MoBr2Cl (space group Pmmn)
functional: r2SCAN+U+rVV10
V_zz(Mo): -1.03 ×10²¹ V/m²
asymmetry parameter of the electric field gradient at Mo: 0.63
modulus of the molybdenum nuclear quadrupole coupling e²Qq/h: 0.546 MHz
highest pure quadrupole resonance frequency of molybdenum: 0.153 MHz
V_zz(Cl): -12.9 ×10²¹ V/m²
asymmetry parameter of the electric field gradient at Cl: 0.08

Co(O2)F4 (space group P-1)
functional: r2SCAN+U+rVV10
average Co Bader charge: 2.00 e
average O Bader charge: 0.20 e
average F Bader charge: -0.60 e

CoPd (space group Cmcm, No. 63)
functional: DFT-r2SCAN
maximum atomic magnetic moment μ_max: 2.20 μ_B
magnetization: 1.06 T
absolute spin polarisation at the Fermi level: 60 %
min(E_non-FM) − E_FM: 57 meV per magnetic atom
expt.: Co0.5Pd0.5 (alloy, Fm-3m): ordered moment 1.97 μB (for Co, magnetic diffuse neutron scattering); CoPd (alloy, Fm-3m): saturation moment per atom 1.165 μB (magnetic induction)

La₃RuSb (space group Pnma, No. 62)
functional: r2SCAN+rVV10
5d-projected electron count per La site in the occupied bands: 2.1
occupied La 5d band centre relative to E_F: -2.07 eV
4f-projected electron count per La site in the occupied bands: 0.2
occupied La 4f band centre relative to E_F: -1.85 eV
4d-projected electron count per Ru site in the occupied bands: 7.3
occupied Ru 4d band centre relative to E_F: -2.21 eV